karrooite (MgTi2O5) (Cmcm): calculated and measured properties

Static dielectric constant. Measurements give 17.4 (powder, microwave dielectric measurement) and 16 (pseudobrookite type, ceramic, 293 K, at 1 MHz). Calculations give 23.4 with r2SCAN meta-GGA.

Heat capacity at 300 K. Measurements give 147 J/(mol K) (heat capacity, 298.15 K). Calculations give 148 J/(K mol MgTi2O5) with r²SCAN, quasi-harmonic to first order, at constant pressure, with the electrons' part, if any and 148 J/(K mol MgTi2O5) with r2SCAN meta-GGA.

Band gap. Experiment gives 3.6 eV (298 K). Calculations give 2.75 eV with DFT-LDA, 4.48 eV with HSE06 hybrid DFT, 4.58 eV with HSE06+D3, 3.21 eV with MS2, 4.44 eV with PBEsol-1/2, on the r²SCAN structure, 4.53 eV with HSEsol, 5.93 eV with DD-RSH-CAM, on the r²SCAN structure, 5.30 eV with PBE0, 5.29 eV with HISS, on the r²SCAN structure, 2.92 eV with r²SCAN-L, 3.67 eV with TASK, 3.92 eV with mTASK, on the r²SCAN structure, 2.79 eV with PW91 and 4.92 eV with GW (G₀W₀@r²SCAN).

Thermal expansion at 300 K. In the lab it is 10 10⁻⁶/K (polycrystal, 99.9% dense, 323 to 1273 K, thermomechanical analysis), 8.22 10⁻⁶/K (298 to 773 K) and 10.2 10⁻⁶/K (pseudobrookite, 298 to 873 K, in situ neutron powder diffraction). Calculations give 7.2 10⁻⁶/K with r²SCAN, quasi-harmonic to first order and 7 10⁻⁶/K with r2SCAN meta-GGA.

Highest zone-center phonon (calculated without LO-TO splitting). Measurements give 784 cm⁻¹ (at room temperature, by Raman spectroscopy, on a powder). Calculations give 775.9 cm⁻¹ with DFT (PBEsol), 790.2 cm⁻¹ with r2SCAN meta-GGA, 857.2 cm⁻¹ with rigid-ion Morse (force field) and 752.3 cm⁻¹ with SevenNet-l3i5 (machine-learned potential).

Formation energy. Experiment gives -2508.1 kJ/mol, or -3.2493 eV/atom (formation enthalpy, 298 K). Calculations give -3.306 eV/atom with r²SCAN+D3(BJ)-ATM, -3.283 eV/atom with PET-MAD (a learned potential that was trained on r²SCAN), at its own relaxed structure and not DFT's, -3.156 eV/atom with HSE06+D3, -3.187 eV/atom with MACE-MPA-0+D3(BJ) (machine-learned potential), -3.271 eV/atom with r²SCAN+U, -3.147 eV/atom with HSE06 hybrid DFT, -2.989 eV/atom with PET-OMat (a learned potential that was trained on PBE), at its own relaxed structure and not DFT's, -3.373 eV/atom with DFT-LDA, -3.165 eV/atom with PBE0, -3.097 eV/atom with DFT (PBEsol), -3.349 eV/atom with LAK, -3.13 eV/atom with MS2, -3.01 eV/atom with DFT (PBE) and -3.275 eV/atom with r2SCAN meta-GGA.

Young's modulus. Experiment gives 250 GPa (298 K). Calculations give 195 GPa with DFT (PBEsol), 187 GPa with revPBE+D3, 215 GPa with r²SCANh, 187 GPa with DFT (PBE), 214 GPa with PBE0, 208 GPa with r²SCAN+rVV10, 205 GPa with DFT-LDA, 192 GPa with optB86b-vdW, 219 GPa with HSEsol, 209 GPa with r²SCAN+D3, 207 GPa with r2SCAN meta-GGA, 226 GPa with r²SCAN0, 213 GPa with HSE06 hybrid DFT and 183 GPa with BLYP.

Volume. Experiment gives 11.37 Å³/atom (diffraction). Calculations give 9.948 Å³/atom with GFN1-xTB (tight binding), 11.32 Å³/atom with mBEEF, 11.71 Å³/atom with rVV10, 11.65 Å³/atom with DFT (PBE), 11.27 Å³/atom with PBE0, 11.3 Å³/atom with PET-OMAD-S (machine-learned potential), 11.31 Å³/atom with DFT (PBEsol), 11.01 Å³/atom with DFT-LDA, 11.27 Å³/atom with HSE06 hybrid DFT, 11.02 Å³/atom with HSE06+D3, 11.69 Å³/atom with PET-OMat-S (machine-learned potential), 11.3 Å³/atom with SG4, 11.05 Å³/atom with HSEsol and 11.35 Å³/atom with r2SCAN meta-GGA.

Bulk modulus. Measurements give 165 GPa (karrooite (pseudobrookite type), ordered cations, K' fixed at 4, high-pressure X-ray diffraction), 158 GPa (karrooite (pseudobrookite type), disordered cations, K' fixed at 4, high-pressure X-ray diffraction) and 167 GPa (single crystal, high-pressure single-crystal X-ray diffraction to 8 GPa). Calculations give 161 GPa with DFT (PBE), 185 GPa with DFT-LDA, 165 GPa with revPBE+D3, 152 GPa with revPBE, 181 GPa with the RPA on the bulk modulus (on r²SCAN's orbitals), 172 GPa with DFT (PBEsol), 156 GPa with BEEF-vdW, 156 GPa with PET-MAD, Reuss's bound at 300 K, on a structure that the potential relaxed and DFT didn't, 178 GPa with r2SCAN meta-GGA, 181 GPa with r²SCAN+rVV10, 182.2 GPa with HSE06 hybrid DFT, 168 GPa with revTPSS, 149 GPa with RPBE and 183 GPa with PBE0.

Density. Experiment gives 3.58 g/cm³. Calculations give 3.565 g/cm³ with DFT (PBE), 3.64 g/cm³ with r²SCAN+U, 3.66 g/cm³ with r2SCAN meta-GGA, 3.77 g/cm³ with HSE06+D3, 3.68 g/cm³ with HSE06 hybrid DFT, 3.69 g/cm³ with r²SCANh, 3.671 g/cm³ with DFT (PBEsol), 3.771 g/cm³ with DFT-LDA and 3.68 g/cm³ with r²SCAN+rVV10.